Task: estimate the HSE06 hybrid DFT result for Al3SiCN3 [Pm].
Answer: calculated band gap 4.76 eV

Q: What does DFT-LDA give for Fe3Cu2Co2 [C2/m, No. 12]?
A: The calculated band gap is 0.00 eV.

In the lab, PbO2 (P42/mnm) shows an optical gap of 1.7 eV (β).
Q: What does HSE06 hybrid DFT give for rutile PbO2?
A: The calculated band gap is 0.00 eV.

Experiment gives In0.25Ga0.75N (alloy, wurtzite, P63mc) a band gap of 2.71 eV (film, spectroscopic ellipsometry).
Task: estimate the HSE06 hybrid DFT result for ordered In0.25Ga0.75N [P3m1, No. 156].
Answer: calculated band gap 1.86 eV

Q: What does r2SCAN meta-GGA give for TiNiAl4 [F222]?
A: The calculated band gap is 0.00 eV.

Task: estimate the HSE06 hybrid DFT result for Y2NiCoO6 [P21/c, No. 14].
Answer: calculated band gap 1.76 eV

Q: What does HSE06 hybrid DFT give for ordered Ba0.8Sr0.2Te [I4/mmm, No. 139]?
A: The calculated band gap is 2.32 eV.

Task: estimate the HSE06 hybrid DFT result for NaGdPdO3 [C2/m].
Answer: calculated band gap 2.28 eV